Simulation summary

With PET-OMat-S (machine-learned potential), we obtain for SmLaCrGa6 (F-43m) an enthalpy of formation of -0.5 eV/atom.
With PBE+D3(BJ), we obtain for rock-salt LaSe (Fm-3m) an enthalpy of formation of -2.0 eV/atom. As measured, it has a formation enthalpy of -405 kJ/mol (cubic, 298 K).
Calculations on CsHfF5 (Cmm2) with r²SCAN yield an enthalpy of formation of -3.8 eV/atom.
Calculations on fluorite-type lutetium dihydride (Fm-3m) with r²SCAN yield an enthalpy of formation of -0.8 eV/atom. In the lab, it shows a formation enthalpy of -208 kJ/mol.
With GGA-PBE, we obtain for ThCr2Si2-type BaNi2As2 an enthalpy of formation of -0.7 eV/atom.
With r2SCAN+rVV10, we obtain for CdInAlTe4 (I-4) an enthalpy of formation of -0.5 eV/atom.
Calculations on Li2Si5O11 (Aem2) with r2SCAN+rVV10 yield an enthalpy of formation of -2.9 eV/atom.
With GGA-PBE, we obtain for YNi2Si2 (I4/mmm) an enthalpy of formation of -0.9 eV/atom.
Calculations on ordered Hf0.5Ti0.5O2 (Pnc2) with r²SCAN yield an enthalpy of formation of -3.5 eV/atom. Experiment gives HfTiO4 (orthorhombic alpha-PbO2 type, disordered, Pbcn) a formation enthalpy of -2034 kJ/mol (powder, 298 K, oxide-melt solution calorimetry with tabulated oxide enthalpies).
Calculations on Co2Li11 (I-43m) with SevenNet-l3i5 (machine-learned potential) (remark: not the ground state) yield an enthalpy of formation of 0.2 eV/atom.
Calculations on K3Nb3O6(BO3)2 (P31m) with r²SCAN yield an enthalpy of formation of -2.7 eV/atom.
With r²SCAN, we obtain for Ba2Be2SnO6 (R-3m) an enthalpy of formation of -2.7 eV/atom.
With PBE0, we obtain for CaLaO(BO3) (P-62c) an enthalpy of formation of -3.2 eV/atom.
Calculations on NbTa2VC4 (P4/mmm) with GGA-PBEsol yield an enthalpy of formation of -0.6 eV/atom.
With r²SCAN, we obtain for TaO(AsO4) (P4/n) an enthalpy of formation of -2.2 eV/atom.
With GGA-PBEsol, we obtain for LaCdGe (P63mc) an enthalpy of formation of -0.6 eV/atom.
With TPSS, we obtain for BeHfSi (P63/mmc) (remark: doubtful: it includes the strain energy of another functional's geometry) an enthalpy of formation of -0.7 eV/atom.
With r2SCAN+rVV10, we obtain for CsFeCrTe3 (Cmcm) an enthalpy of formation of -0.6 eV/atom.
With r2SCAN+rVV10, we obtain for Na2LiInAs2 (Ibam) an enthalpy of formation of -0.6 eV/atom.
With r2SCAN+rVV10, we obtain for TlZnGaS4 (I-4) an enthalpy of formation of -0.6 eV/atom.
With r²SCAN, we obtain for K2CrAs2 (Cmcm) an enthalpy of formation of -0.5 eV/atom.
Calculations on hexagonal LaCl3 (P63/m) with r2SCAN+rVV10 yield an enthalpy of formation of -2.9 eV/atom. As measured, it has a formation enthalpy of -258.5 kcal/mol.
Calculations on Na3NbSeS3 (R3m) with r2SCAN+D3 yield an enthalpy of formation of -1.3 eV/atom.
With r²SCAN, we obtain for ordered Cd0.5Zn0.5S2C2N2 (C2) an enthalpy of formation of 0.1 eV/atom.